First-principles data

With r²SCAN, we obtain for LaC2IO6 [C2/c, no. 15] a maximum phonon wavenumber of 1683 1/cm, a highest LO phonon frequency at Γ of 1652 1/cm, a mean phonon frequency of 516 1/cm, a Debye temperature ΘD based on the mean phonon frequency ⟨ω⟩ of 989 K, a largest gap in the phonon spectrum of 290 1/cm and an E_ZPE of 95.9 meV per atom.

Calculations on a calcium vacancy in CaMgGe [Pnma, no. 62] (under the most favorable growth conditions for the defect) with r2SCAN with HSE06 band edges yield a charge-state 0 formation energy (EF at the VB maximum) of 1.14 eV, a charge-state -1 formation energy (EF at the VB maximum) of 1.14 eV and a charge-state -2 formation energy (EF at the VB maximum) of 1.17 eV.

Calculations on AlAsO4 [P2/c, no. 13] with r²SCAN yield a volumetric mass density of 5.22 g/cm³, a formation energy ΔEcp relative to the most competing phases of 34 meV per atom and a cohesive energy Ec of 5.11 eV/atom. Experimentally, AlAsO4 (P3121) has a density of 3.25 g/cm³.

Calculations on PdIn6Bi2 [P-62m, no. 189] with r2SCAN+rVV10 yield a resistivity × MFP, worst axis of 18.7 ×10⁻¹⁶ Ω m².

Calculations on a Ti4O(0 1 1) slab [Pmmm, no. 47] (outermost layer 2 Ti, subsurface Ti2O2 and, on the other side, outermost layer 2 Ti, subsurface Ti2O) with r²SCAN yield an average surface energy of 2.17 J/m2 and a mean tensile surface stress averaged over in-plane directions of 1.7 N/m.

With r²SCAN, we obtain for the 121Sb Mössbauer effect in Zr10Si3Sb3 [P-62m, no. 189] a δ(Sb) relative to InSb of 2.17 mm/s, a Sb quadrupole interaction eQV_zz of -4.60 mm/s, a Vzz at the Sb nucleus of 10.5 ×10²¹ V/m² and a Sb-site field-gradient asymmetry parameter of 0.97.

Calculations on MgAs2Te4 [R-3m, no. 166] with r2SCAN+rVV10 shifted to the HSE06 gap yield a zero-frequency electronic refractive index of 4.87, a high-frequency dielectric constant of 23.7, a real refractive index (589 nm) of 5.79, a double refraction at long wavelengths of 0.469, a birefringence at a wavelength of 589 nm of 0.575 and an optical absorption edge at 1 μm⁻¹ (direct transitions only) of 1.18 eV.

With r²SCAN, we obtain for Y3Ag2Si3 [Cmcm, no. 63] a NN Si–Si separation of 2.38 Å, an Ag–Si nearest-neighbor distance of 2.58 Å and an Y–Si nearest-neighbor distance of 2.94 Å.

Calculations on BaZnSn3 [I4mm, no. 107] with r²SCAN yield a shear modulus of elasticity of 17 GPa and a tensile modulus of 45 GPa.

Calculations on the orthorhombic MoO3(100)/trigonal SrMg2As2(0001) heterojunction with r2SCAN+rVV10 with HSE06 band edges yield a VBO (MoO3 − SrMg2As2) of -2.64 eV and a CBO (MoO3 − SrMg2As2) of -1.29 eV.

With r2SCAN+rVV10, we obtain for ordered CsSn0.5Ge0.5Br3 [Fm-3m, no. 225] a computed spin-orbit-corrected direct band-gap energy of 0.23 eV. In experiments on CsSn0.5Ge0.5Br3 (alloy, Pm-3m), the band gap is 1.9 eV (diffuse reflectance).

With GGA-PBEsol, we obtain for CsY2TlSe4 [P-6m2, no. 187] a formation energy from the elements of -1.6 eV/atom.

Calculations on FeCo2PdN [P4/mmm, no. 123] (+2.25% shear deformation between [110] and [001]) with r²SCAN yield a wavenumber of the lowest-lying optical phonon at the Brillouin zone centre (negative if imaginary) of 154.6 1/cm.

Calculations on the 121Sb Mössbauer effect in ThPaSbN2 [I4mm, no. 107] with r²SCAN yield a δ(Sb) relative to InSb of 0.91 mm/s, a Sb quadrupole interaction eQV_zz of 1.32 mm/s, a Vzz at the Sb nucleus of -3.01 ×10²¹ V/m² and a Sb-site field-gradient asymmetry parameter of 0.00.

With r²SCAN, we obtain for Mg4Ir3Zn [I4/mmm, no. 139] a computed bandgap energy of 0.0 eV.

With r2SCAN+rVV10, we obtain for InTi3Se6 [P-3m1, no. 164] a N(EF) of 0.37 per eV per atom.

Calculations on ordered SrSnAs0.5P0.5 [P4mm, no. 99] with PBEsol+SOC yield an electron-phonon interaction constant λel-ph of 0.48, a Σλ_ν/λ for the three lowest phonon branches (ν = 1–3) of 42 %, a Tc of 0.56 K, a superconducting critical temperature Tc (anisotropic calculation) of 0.76 K, a Tc (McMillan) of 0.64 K and a superconducting transition temperature from the Allen–Dynes formula of 0.65 K.

Calculations on cubic ZnSe(110) on ilmenite-type CaSnO3(10-14) with r2SCAN+rVV10 yield an interfacial work of separation of 1.10 J/m2, a d_min (film–substrate) of 1.95 Å and an interface dipole of 0.44 eV.

Calculations on gallium incorporated on the aluminum site in Al25Si12.5O62.5 glass with HSE (remark: this method failed its lab check; a learned potential made the glass; HSE06 spreads holes too much in silica) yield a σ of ε(0/-1) − E_VBM over sites of 0.20 eV, a σ of ε(-1/-2) − E_VBM over sites of 0.37 eV and a σ of ε(0/-2) − E_VBM over sites of 0.25 eV.

Calculations on RaAgSCl [P4/nmm, no. 129] with GGA-PBEsol (remark: without LO-TO splitting) yield a highest-frequency Γ mode without LO–TO splitting of 229 1/cm.

With r2SCAN+U, we obtain for Sm2NiSnO6 [P21/c] an absolute local spin moment on Ni with SOC included and 4f moments omitted of 1.72 Bohr magnetons.

With GGA-PBEsol, we obtain for Mg6IrRh2Cu3 [C2/m, no. 12] (pressure: 6 GPa) a volume per atom of 14 Å^3/atom.

Calculations on ordered MgSiAs0.5P1.5 [C2, no. 5] with diffusion Monte Carlo on cohesion (with LDA's fixed nodes, against r2SCAN) yield a cohesive energy correction ΔE_coh from diffusion quantum Monte Carlo of -0.01 eV/atom.

With GGA-PBEsol, we obtain for a Sc2Au(0 0 1) slab [Pnma, no. 62] an electron work function of 3.1 eV.

Calculations on Li4Sr3Sb4 [Immm] with HSE06+SOC yield a carrier concentration n = p in the undoped material at 300 K of 5.4e+19 per cm³, a carrier concentration n = p in the undoped material at 600 K of 8.5e+19 per cm³ and a carrier concentration n = p in the undoped material at 900 K of 1.3e+20 per cm³.

Calculations on SrCa2CoF8 [P2/m] with r2SCAN+U yield an energy above hull (E_hull) of 53 meV per atom and a volumetric mass density of 3.94 g/cm³.

Calculations on C14H10Br2N2 [P21/c] with r2SCAN+rVV10 yield a C 2p orbital occupancy per atom of 2.8, a centroid of the occupied C 2p PDOS (E_VBM = 0) of -4.88 eV, a H 1s orbital occupancy per atom of 0.7, a centroid of the occupied H 1s PDOS (E_VBM = 0) of -5.89 eV, a N 2p orbital occupancy per atom of 3.3 and a centroid of the occupied N 2p PDOS (E_VBM = 0) of -3.73 eV.

With r²SCAN, we obtain for V4Cr3Al [P4/mmm, no. 123] a formation energy from the elements of 0.0 eV/atom.

With r²SCAN, we obtain for skutterudite SrPt4Ge12 a Drude plasma frequency of 3.5 eV, a vF,rms of 0.42 ×10⁶ m/s, a density of states at the Fermi level for both spins of 0.51 per eV per atom, an electron-phonon interaction constant λel-ph of 1.04, a transport electron-phonon coupling constant of 1.02 and a phonon energy at which the cumulative transport electron-phonon coupling reaches half its total of 13 meV. In the lab, it shows an electron–phonon coupling constant of 0.7 (polycrystal, by McMillan's formula, McMillan formula from Tc and calorimetric Debye temperature).

Calculations on Gd2OS2 [P2_1/c, no. 14] with r²SCAN yield a largest sphere-integrated spin magnetic moment of 6.86 Bohr magnetons and an energy change from the most favourable altermagnetic order to the most favourable competing order of -0.2 meV per magnetic atom.

Calculations on Sr4GeTeBr2 [P2/m] with r2SCAN+SOC yield a valence-band spin splitting Δv of 0.00 meV, a linear spin-splitting coefficient for holes of 0.00 eV Å, a conduction-band spin splitting of 0.00 meV and a linear spin-splitting coefficient of the conduction band of 0.00 eV Å.

Calculations on Cs3Y3PuS8 [R-3m, no. 166] with r2SCAN+rVV10 shifted to the HSE06 gap yield a computed absorption onset energy minus bandgap of 0.18 eV, an optical absorption edge at 10 μm⁻¹ (direct transitions only) of 4.02 eV, a direct contribution to the absorption coefficient at 589 nm of 0.00 per μm and a η_max of an ideal 0.5 μm thick solar cell (direct transitions only) of 16.7 %.